Computed values

r²SCAN with HSE06 band edges run on RbBaScSi3O9 (space group P21/c), Mg_Sc defect, growth conditions giving the lowest defect formation energy (remark: further charges may be stable) finished: formation energy in the +1 charge state with the Fermi level at the valence band maximum = 1.59 eV, formation energy in the 0 charge state with the Fermi level at the valence band maximum = 1.47 eV, formation energy in the -1 charge state with the Fermi level at the valence band maximum = 3.46 eV
DFT (r2SCAN) run on Mg3Rh4Sn4 (space group Immm) finished: Rh-4d N(E_F) per eV per Rh atom = 0.59, Sn-5s N(E_F) per eV per Sn atom = 0.076, Sn-5p N(E_F) per eV per Sn atom = 0.45
r²SCAN+rVV10 run on HfTe5 (space group Cm) finished: ratio of bulk to shear moduli (K/G) = 1.53, speed of sound (longitudinal) = 2.48 km/s, v_t = 1.47 km/s, v_m = 1.63 km/s, Debye temperature (Θ_D) = 152 K, theoretical minimum κ_L = 0.30 W/m·K
DFT (r2SCAN) run on Sm4N2S3 (space group C2/m) finished: rms atomic displacement of samarium per Cartesian direction at 0 K = 0.033 Å, rms atomic displacement of nitrogen per Cartesian direction at 0 K = 0.055 Å, rms atomic displacement of sulfur per Cartesian direction at 0 K = 0.052 Å
DFT (r2SCAN) run on Ru2SeS3 (space group P21) finished: static k value = 18.5
DFT (r2SCAN) run on LaFeN2 (space group P3121) finished: computed E_g (direct) = 1.49 eV
hybrid DFT (HSE06) run on cubic CdSe(110)/tetragonal InGaSb2(112) [zincblende (110)] heterojunction, lattice match 2 (remark: not checked against measurements) finished: VBM of the film relative to the substrate = -1.51 eV, CBM of the film relative to the substrate = -0.24 eV
r²SCAN+rVV10 run on C14H10CoN8O2 (space group C2/m) finished: volume = 11.1 A^3/atom; vs experiment: volume 11.43 Å³/atom (293 K, diffraction)
r²SCAN+U run on LiMnF4 (space group P21/c) finished: volume = 10.9 A^3/atom
r²SCAN+rVV10 run on maricite-type NaCoPO4 finished: crystal density = 3.97 g cm⁻³, E_hull (compound itself excluded from the hull) = -22 meV per atom, cohesive energy per atom = 5.16 eV per atom
r²SCAN+rVV10 run on Ba4N2F (space group R-3m) finished: unscreened Drude plasma frequency ħω_p = 1.72 eV, lowest bare plasma energy over all polarisations = 0.64 eV, position of the lowest plasmon resonance = 0.94 eV, optical transparency window width ΔE above the plasmon = 0.72 eV, solar absorptance at zero transmittance = 77 %, luminous transmittance of a 10 nm thick film = 61 %
rVV10 run on Ge2Si3C5 (space group Imm2), two-dimensional crystal, 2-layer slab (remark: doubtful) finished: cleavage energy = 0.48 J m-2
DFT (r2SCAN) run on LiBaSb(10-13) slab (space group P63/mmc) (remark: perhaps lowered by a distortion) finished: surface formation energy = 0.61 J m-2
r²SCAN+D3 run on ZnSb2O6 (space group P42/mnm) finished: volume = 11.2 A^3/atom; vs experiment: volume 11.19 Å³/atom (diffraction)
r²SCAN + SOC run on Ag2CdSiSe4 (space group I-42m) (remark: The undoped crystal's own electrons and holes change the coefficient by 10 μV/K or more up to 10¹⁹ per cm³ at 900 K, and the second set's often at heavier doping and lower temperature too. Those values hang on the gap, and on giving electrons and holes the same relaxation time. r2SCAN usually makes a gap too narrow. HSE06 gives these bands a gap of 1.40 eV) finished: undoped electrical conductivity over relaxation time at 600 K = 0.0024 ×10¹⁸ per Ω m s, undoped electrical conductivity over relaxation time at 900 K = 0.060 ×10¹⁸ per Ω m s
r²SCAN+U+rVV10 run on CsMoReO7(11-1) slab (space group Cc) (remark: perhaps lowered by a distortion) finished: surface formation energy = 0.51 J m-2
r²SCAN+U run on SrNi2O4 (space group P-1) finished: computed energy band gap = 0.75 eV
r²SCAN + SOC run on C3H8CaNO7P (space group P21), holes (remark: The holes are so heavy that they may hop rather than move in bands, which the calculation assumes) finished: thermopower at 300 K for a doping level of 1e+18 cm⁻³ = 752 μV K⁻¹, thermopower at 300 K for a doping level of 1e+19 cm⁻³ = 553 μV K⁻¹, thermopower at 300 K for a doping level of 1e+20 cm⁻³ = 354 μV K⁻¹, thermopower at 300 K for a doping level of 1e+21 cm⁻³ = 154 μV K⁻¹
r²SCAN+D3 run on amorphous Ge38S29.4Si16Te16.6 (remark: a learned potential made the glass) finished: energy of formation (E_form) = -0.133 eV per atom
r²SCAN with HSE06 band edges run on MgF2 (space group Pbcn), F_i defect finished: transition level ε(+1/0) measured from the VBM = 1.27 eV, transition level ε(+1/0) measured down from the CBM = 8.39 eV, transition level ε(0/-1) measured from the VBM = 3.13 eV, transition level ε(0/-1) measured down from the CBM = 6.53 eV
DFT (r2SCAN) run on Y7Sc (space group Fm-3m) finished: volume = 32.8 A^3/atom
hybrid DFT (HSE06) run on C16H18Cl2O2Sn (space group P-1) finished: computed energy band gap = 4.25 eV
DFT (r2SCAN) run on ThIr2 (space group Fd-3m) finished: shear elastic modulus = 79.4 GPa, Young modulus = 212 GPa, negative ratio of transverse to axial strain = 0.34, crystal density = 18.1 g cm⁻³, bulk modulus = 217 GPa, Ranganathan–Ostoja-Starzewski anisotropy index = 0.38
DFT (r2SCAN) run on Sr2RhPaO6 (space group Fm-3m) finished: formation energy relative to the convex hull = 37 meV per atom, cohesive energy per atom = 6.12 eV per atom, crystal density = 7.05 g cm⁻³, formation energy with SOC = -2.887 eV per atom
r²SCAN+rVV10 shifted to the HSE06 gap run on C8H20Cl4N2Pb (space group P21/c) finished: photon energy at which the direct absorption coefficient reaches 1 μm⁻¹ = 3.89 eV, computed energy difference ΔE (absorption onset minus band gap) = 0.00 eV, photon energy at which the direct absorption coefficient reaches 10 μm⁻¹ = 4.69 eV, optical absorption coefficient for vertical transitions at a wavelength of 589 nm = 0.00 per μm, photovoltaic efficiency limit of a 0.5 μm film from direct optical transitions = 0.1 %
r²SCAN + SOC run on Ni5Pd (space group Pmmn) finished: spin-only saturation magnetization μ₀M_s = 0.71 T
DFT (r2SCAN) run on PdGaTeO6 (space group C2/c), 600 K finished: lattice thermal conductivity along the a axis = 6.3 W/m·K, lattice contribution to the b-axis thermal conductivity = 6.2 W/m·K, c-axis lattice thermal conductivity = 5.1 W/m·K
DFT (r2SCAN) run on x-Ca2SiO4 (space group P21/c) finished: static k value = 8.8
r²SCAN+U run on K3Ce3PuO8 (space group R-3m) finished: formation energy relative to the convex hull = 36 meV per atom, crystal density = 5.31 g cm⁻³
DFT (r2SCAN) run on MnRhB (space group P-62m) finished: magnetic moment = 1.35 Bohr magnetons per atom
PET-OMat-S (machine-learned potential) run on Hf3TaC2N2 (space group P4/mmm) finished: formation energy per atom = -1.32 eV per atom
DFT (r2SCAN) run on Ca2YInO (space group P4/mmm) finished: shortest Ca–O bond length = 2.40 Å, shortest Y–O bond length = 2.43 Å, shortest Y–In bond length = 3.39 Å